DFT results

1. orthorhombic O5 Ta2 (Cmmm, no. 65): B3LYP calculated widest gap near the Fermi level 3.921 eV, calculated gap between filled and empty levels 3.921 eV; vs experiment: O5 Ta2 (phase not stated): band gap = 4.2 eV (300 K)
2. trigonal ordered In0.25Ga0.75Se0.875S0.125 (P3m1, no. 156), neutral gallium-on-indium antisite defect (GaIn) (site 1 of 2), supercell size: 48 atoms: mBEEF calculated widest gap near the Fermi level 1.259 eV, calculated gap between filled and empty levels 1.259 eV
3. orthorhombic Ag3 As1 S4 (Pmn2_1, no. 31), antimony-on-silver substitution (SbAg) (site 1 of 2), 1/12 substitution: vdW-DF3-opt2 calculated widest gap near the Fermi level 0.840 eV, calculated gap between filled and empty levels 0.840 eV
4. cubic Co1 Ga1 Mo1 (F-43m, no. 216): HSE06 hybrid DFT calculated widest gap near the Fermi level 0.319 eV, calculated gap between filled and empty levels 0.319 eV
5. monoclinic ordered In0.5Ga0.5N (Cc, no. 9), cadmium-on-indium substitution (CdIn) (site 1 of 2), 1/12 substitution: DFT (PBEsol) calculated widest gap near the Fermi level 0.426 eV, calculated gap between filled and empty levels 0.000 eV; vs experiment: In0.5Ga0.5N (alloy, wurtzite, P63mc): band gap = 1.75 eV (film, 295 K, optical absorption)
6. SeO2 (Pmc21), P substituting for Se (site 2 of 2), 1 in 8: DFT-LDA (remark: doubtful) calculated widest gap near the Fermi level 1.393 eV
7. beta-Al2TiO5, carbon-on-oxygen substitution (CO) (next to 3 Al and 1 Ti), 1/30 substitution: HSE06 hybrid DFT calculated widest gap near the Fermi level 2.868 eV, calculated gap between filled and empty levels 2.868 eV, net spin moment of the cell 2 μB, largest spin moment on one atom 1.014 μB
8. ordered Sb2S0.5Te2.5, arsenic-on-tellurium substitution (AsTe) (site 3 of 3) in a sheet, 1/10 substitution: DFT-LDA calculated widest gap near the Fermi level 0.324 eV, calculated gap between filled and empty levels 0.000 eV
9. monoclinic Pb3 S2 Se1 (Cm, no. 8): r2SCAN meta-GGA calculated widest gap near the Fermi level 0.767 eV, calculated gap between filled and empty levels 0.767 eV